Computed values

cubic LiHfIrSn (space group F-43m) was studied in r²SCAN, where its density equals 12.43 g/cm3, its energy relative to the most stable decomposition products equals -90 meV/atom and its cohesive energy per atom equals 5.39 eV per atom.
alpha-magnesium metal was studied in r²SCAN, where its mean atomic volume equals 23 A^3/atom. In the lab, it shows a volume of 23.24 Å³/atom (diffraction).
orthorhombic Ba2GeS4 (space group Pnma) was studied in r2SCAN+rVV10, where its density equals 4.20 g/cm3, its energy relative to the most stable decomposition products equals 15 meV/atom and its cohesive energy per atom equals 4.70 eV per atom. In experiments on Ba2GeS4 (Pnma), the density is 4.19 g/cm³ (orthorhombic, calculated from X-ray cell).
orthorhombic CoNi5In2 (space group Amm2) (double counting: fixed, kelvin: 600) was studied in PBEsol+DMFT at 600 K with a fixed double counting, where its spectral weight on magnetic ions normalised to the total at the poorer edge of the DMFT energy gap, assigned 0 if there is no gap or a broad band sets it equals 0.0 %.